Simulation summary

compound & space group & case & theory & remark & result & experiment \\
\hline
Ta4AlGe & I422 & - & HSE & - & enthalpy of formation -0.37 eV per atom & - \\
Y$_{2}$PdIn & #123 & - & r²SCAN & - & average volume of yttrium atoms by Bader partitioning 16.9 Å³; average volume of palladium atoms by Bader partitioning 30.6 Å³; average volume of indium atoms by Bader partitioning 31.9 Å³ & - \\
W2B & I4/mcm & (101) surface, ending in W over B & r²SCAN & - & γ$_{surf}$ 3.50 J m-2 & - \\
HfZrPd4Ga2 & P-6m2 & - & r²SCAN & - & D(E$_{F}$) 0.58 per eV per atom & - \\
Cd4SSeTe2 & Amm2 & - & r2SCAN0 & - & calculated band gap E$_{g}$ 2.25 eV & - \\
Sc2CoNiGa & Imm2 & - & r²SCAN & - & bulk modulus B 116 GPa & - \\
C14H12ClCoN11 & P21 & - & r2SCAN+rVV10 & - & shortest N–H bond length 1.03 Å; shortest C–H bond length 1.08 Å; shortest C–N bond length 1.17 Å; shortest Co–N bond length 2.07 Å; shortest H–Cl bond length 2.16 Å & - \\
Hf6TaNbAl4 & C2/m & - & r²SCAN & - & enthalpy of formation -0.31 eV per atom & - \\
CoRhAs$_{6}$ & #12 & - & r²SCAN & - & rigidity modulus 88.7 GPa; E 215 GPa; Poisson's ratio 0.21; crystallographic density D$_{x}$ 6.96 g/cm3; K 125 GPa; universal anisotropic index 0.04 & - \\
Mg2HgZn2Se5 & I-4m2 & (100) surface, ending in Mg2HgZn2Se5 over Mg2HgZn2Se5, from the bulk band edges & HSE & - & surface IP 6.08 eV & - \\
Na$_{3}$TeF & #221 & temperature: 900, carriers: holes, doping: 19 & r²SCAN & - & AMSET peak σS² along the most favorable axis divided by σS² along the least favorable axis at equal p-type doping and 900 K 1.0; figure of merit zT at 900 K and optimal hole doping, using an assumed value of κ$_{l}$ 0.81; hole deformation potential Ξ$_{h}$ 2.7 eV; high-frequency dielectric constant used as input to AMSET 3.7 & - \\
β-InSe & P63/mmc & +0.5% uniaxial strain along [11-20] & PET-OMAD-S+D3(BJ) (machine-learned potential) & without LO-TO splitting & ω$_{max}$(Γ) 229 cm⁻¹ & unstrained InSe (P63/mmc): highest zone-centre phonon 227 cm⁻¹ (micro-Raman at room temperature) \\
YCuZnP2 & P3m1 & - & r²SCAN & - & highest thickness-shear piezoelectric coupling K² 2.3 %; maximum e$_{31}$,f 0.55 C/m²; maximum energy harvesting figure of merit 1.4 GPa & - \\
AlGaAs (Al fraction 0.25)/AlAsP (P fraction 0.0625) heterojunction grown on AlAs$_{0.9375}$P$_{0.0625}$(110) & - & - & HSE06 with spin–orbit coupling & - & electron barrier from Al$_{0.25}$Ga$_{0.75}$As into AlAs$_{0.9375}$P$_{0.0625}$ -0.106 eV; hole barrier from Al$_{0.25}$Ga$_{0.75}$As into AlAs$_{0.9375}$P$_{0.0625}$ 0.473 eV; calculated energy gap of Al$_{0.25}$Ga$_{0.75}$As 1.622 eV; calculated energy gap of AlAs$_{0.9375}$P$_{0.0625}$ 1.989 eV & - \\
SrV2O5 & Pmmn & - & r2SCAN+U+rVV10 & - & crystallographic density D$_{x}$ 4.31 g/cm3; decomposition energy (negative if stable) 8 meV per atom & - \\
FrBrF$_{4}$ & #71 & - & r²SCAN & - & calculated band gap E$_{g}$ 3.85 eV & - \\